We ran QSGW with the vertex on cubic SrCa3O4 (Pm-3m, no. 221) and found that its band gap by QSGW with the vertex is 7.21 eV and its least direct gap by QSGW with the vertex is 7.21 eV.

We ran DFT-r2SCAN on La2Pt3ZnGa4 (P-4m2) and found that its resistivity times mean free path along worst axis is 34.5 ×10⁻¹⁶ Ω m².

When monoclinic BaSr3Mg2As3P (Cm, no. 8) is calculated with mBEEF, the formation energy is -1.19 eV/atom.

When rhombohedral Cs3K2AuAs2 (R-3m, no. 166) is calculated with DFT-HSE06, the calculated band gap is 1.72 eV.

When P2-NaCoO2 is calculated with r2SCAN+U shifted to the HSE06 gap, the refractive index at long wavelengths is 2.13, the electronic permittivity is 4.53, the refractive index at 589 nm is 2.21, the birefringence at long wavelengths is 0.233, the birefringence at 589 nm is 0.265 and the Abbe number is 19.

We ran DFT-HSE06 on orthorhombic EuCrO3 and found that its sizes of the largest moments within atomic spheres (Eu) is 5.92 μB and its sizes of the largest moments within atomic spheres (Cr) is 2.40 μB. In experiments on it, the ordered moment is 2.4 μB (for Cr, 3.5 K, neutron powder diffraction).

When tetragonal Mn2Co4Ga2C (I4/mmm, no. 139) is calculated with DFT-r2SCAN (remark: metallic, and in good metals electrons carry most of the heat), the bulk over shear modulus is 2.04, the longitudinal sound speed is 6.36 km/s, the transverse sound speed is 3.46 km/s, the mean sound speed is 3.86 km/s, the Debye temperature is 513 K and the minimum lattice thermal conductivity is 1.5 W/(m K).

When tetragonal Sr2Ca2Bi2Se (I4/mmm, no. 139) is calculated with ωB97X, the calculated band gap is 4.28 eV.

We ran LMBJ on CaMgSe2 (R-3m) and found that its mean electron effective mass is 0.49 m_e.

We ran HSE06 with spin–orbit coupling on Ag6GeO4(SO4) (I41/amd) and found that its undoped conductivity over relaxation time (600 K) is 0.0021 ×10¹⁸ per Ω m s and its undoped conductivity over relaxation time (900 K) is 0.047 ×10¹⁸ per Ω m s.

We ran DFT-PBEsol on FeNb2S6 (Cm) (Cm order with 56% unlike pairs) and found that its net magnetic moment is 0.06 μB/atom.

We ran SCAN+rVV10 on rhombohedral Hf6GaN (R-3, no. 148) and found that its calculated band gap is 0.00 eV.

We ran DFT-r2SCAN on hexagonal SrMgSn (P-62m, no. 189) and found that its formation energy is -0.64 eV/atom.

We ran r2SCAN+rVV10 on CsRb2YI6 (R3) and found that its band centre from the valence band top (filled shells, I 5p) is -0.80 eV.

When a substitutional Eu impurity at the Sr site (Eu(Sr)) in perovskite SrHfS3 is calculated with r2SCAN with HSE06 band edges, the emission width at 300 K (electron capture at charge +1) is 0.28 eV.

When trigonal PtP2O6F2(01-13) (P-3, no. 147) (outermost layer F, subsurface a half layer of O, P, O, O, F, Pt and O, from the bulk band edges) is calculated with DFT-HSE06, the surface electron affinity is 4.59 eV.

We ran r2SCAN+rVV10 on InSnSe (I4/mmm) and found that its mean Bader charge (In) is 0.81 e, its mean Bader charge (Sn) is 0.12 e and its mean Bader charge (Se) is -0.92 e.

We ran DFT-r2SCAN on L12 TiRh3 (at 600 K) and found that its cubic forces at classical thermal displacements percent of harmonic is 21, its four phonon percent of heat carrying phonons scattering is 25 and its tunnelling percent of conductivity is 2.

We ran DFT-r2SCAN on tetragonal CaZn3Ga (I4mm, no. 107) and found that its lattice constant a is 4.177 Å and its lattice constant c is 10.69 Å.

We ran SCAN+rVV10 on rock-salt SnAs (Fm-3m, no. 225) and found that its volume is 23.5 Å³/atom.

We ran DFT-r2SCAN on tetragonal KCuWS4(130) (I-4, no. 82) (remark: may be polar) and found that its surface energy is 0.20 J/m2.

We ran r2SCAN+rVV10 with HSE06 band edges on a substitutional Al impurity at the Sn site (Al(Sn)) in tetragonal BeCdSn2As4 (I-4, no. 82) (site 2d at 0 0.5 0.75, in the growth that favours it most) and found that its formation energy with Fermi level at valence band top (charge 0) is 0.53 eV and its formation energy with Fermi level at valence band top (charge -1) is 0.55 eV.

We ran r2SCAN with spin–orbit coupling on triclinic BaSbSe2F (P-1, no. 2) (remark: The undoped crystal's own electrons and holes change the coefficient by 10 μV/K or more up to 10¹⁸ per cm³ at 900 K, and the second set's often at heavier doping and lower temperature too. Those values hang on the gap, and on giving electrons and holes the same relaxation time. r2SCAN usually makes a gap too narrow. HSE06 gives these bands a gap of 1.77 eV) and found that its undoped Seebeck coefficient (best conducting, 900 K) is -723 μV/K and its undoped Seebeck coefficient (second, 900 K) is -510 μV/K.

When rhombohedral Y4MgAl2 (R-3m, no. 166) is calculated with DFT-r2SCAN, the net magnetic moment is 0.00 μB/atom.

When trigonal KBaYBr6 (P-31c, no. 163) is calculated with r2SCAN+rVV10, the mean electron effective mass is 3.40 m_e.

We ran r2SCAN+U on O3-NaFeO2 and found that its energy above hull is 0.0 meV/atom and its density is 4.33 g/cm³. Measurements on NaFeO2 (phase not stated) find a density of 4.05 g/cm³.

We ran PET-OMat-S (machine-learned potential) on tetragonal MgHfZrZn (P4mm, no. 99) and found that its volume is 20.5 Å³/atom.

We ran DFT-r2SCAN on ScTi2Pt3 (P2/m) and found that its mean Bader charge (Sc) is 1.60 e, its mean Bader charge (Ti) is 1.46 e and its mean Bader charge (Pt) is -1.51 e.

When tetragonal RbNaCa2Nb4O13 (P4/mmm, no. 123) is calculated with DFT-r2SCAN, the quadrupole coupling size (Na) is 0.522 MHz, the highest NQR line (Na) is 0.261 MHz, the field gradient Vzz (Ca) is 0.67 ×10²¹ V/m², the field gradient's asymmetry (Ca) is 0.00, the quadrupole coupling size (Ca) is 0.659 MHz and the highest NQR line (Ca) is 0.141 MHz.

When orthorhombic BaGaF5 (P2_12_12_1, no. 19) is calculated with r2SCAN+rVV10, the shear modulus is 29 GPa and the Young's modulus is 74 GPa.

We ran DFT-r2SCAN on PtPb (P63/mmc) and found that its shear modulus is 33.8 GPa, its Young's modulus is 91.7 GPa, its Poisson ratio is 0.36, its density is 15 g/cm³, its hydrostatic bulk modulus is 106 GPa and its universal anisotropy index is 0.93.

We ran DFT-r2SCAN on tetragonal Mn2CoAu (P4/mmm, no. 123) and found that its colour CIELAB (L*) is 78, its colour CIELAB (a*) is -3, its colour CIELAB (b*) is 3 and its colour CIELAB (C*) is 4.